Simulation summary

RuRe2O6 (P321)
functional: r²SCAN
formation energy: -1.5 eV per atom

Y2ScZn3 (No. 164)
functional: r²SCAN
remark: metallic, and in good metals electrons carry most of the heat
bulk modulus divided by modulus of rigidity: 1.72
speed of sound (longitudinal): 4.78 km/s
v_t: 2.74 km/s
average sound speed v_avg: 3.04 km/s
Θ_D: 327 K
minimum lattice thermal conductivity κ_min: 0.74 W/(m·K)

Mn5Sn7 (No. 107)
functional: r2SCAN + spin-orbit coupling
spin magnetisation: 0.51 T

vanadium monoboride (VB) (No. 62)
functional: r²SCAN
plasma frequency: 3.57 eV
rms electron group velocity at E_F: 4.32 ×10⁵ m/s
ρ_0 × λ: 17.4 ×10⁻¹⁶ Ω m²
lowest free-carrier plasma energy: 3.22 eV
plasma frequency along the direction where it is highest: 3.91 eV
figure of merit ρλ along the optimal transport axis: 15.5 ×10⁻¹⁶ Ω m²

Na3Ca3OsO8 (No. 166)
functional: r²SCAN
E_hull: 49 meV atom⁻¹
E_coh per atom: 4.87 eV per atom
ρ: 4.01 g/cm³
SOC-corrected formation energy: -2.185 eV per atom

cubic BaSnO3(100) with an orthorhombic LaRh(010) overlayer, coincidence cell 3
functional: r2SCAN+rVV10
d_min (film–substrate): 2.58 Å
interface dipole barrier: -0.845 eV

K2Tl2Se3S (No. 42)
functional: r²SCAN
formation energy: -0.8 eV per atom

La3BiN (No. 221)
functional: r2SCAN+rVV10
λ at the reflectance dip: 520 nm
reflectance at the local minimum of the reflection spectrum: 13 %

beta-NaFeO2-type lithium selenogallate
functional: HSE
theoretical band-gap energy: 3.2 eV
experimental value: band gap = 3.66 eV (at 80 K, from the optical absorption edge, on a single crystal)

Ba2CuZn (No. 194)
functional: r2SCAN+rVV10
incompressibility: 16 GPa

AgCuHgSnS4 (No. 82), Mn_Cu, 1 in 8
functional: HSE06+SOC
cell spin magnetic moment: 5.998 Bohr magnetons
highest spin magnetic moment among all atomic sites: 4.433 Bohr magnetons
maximum magnitude of the site-projected orbital moment: 0.000 Bohr magnetons

Sn(100)/LiNbO3(11−20) stack
functional: r2SCAN+rVV10
interfacial separation: 2.31 Å

VFeRhIr (No. 119)
functional: r²SCAN
shear modulus: 123 GPa
modulus of elasticity: 315 GPa
Poisson coefficient: 0.28
ρ: 12.5 g/cm³
modulus of hydrostatic compression: 241 GPa
universal anisotropy index A^U: 0.80

La8AuZn2 (No. 12)
functional: r²SCAN
plasma frequency: 2.32 eV
rms electron group velocity at E_F: 2.79 ×10⁵ m/s
ρ_0 × λ: 27.3 ×10⁻¹⁶ Ω m²
lowest free-carrier plasma energy: 2.03 eV
plasma frequency along the direction where it is highest: 2.56 eV
figure of merit ρλ along the optimal transport axis: 22.5 ×10⁻¹⁶ Ω m²

Mg3ZnTe4 (No. 166)
functional: optB86b-vdW
cell volume per atom: 26 Å³/atom

iodine dioxide fluoride (IO2F) (No. 9)
functional: HSE06+D3(BJ)
remark: doubtful: it relaxed to a cell whose proportions differ from the given one's by over 8%
theoretical band-gap energy: 4.5 eV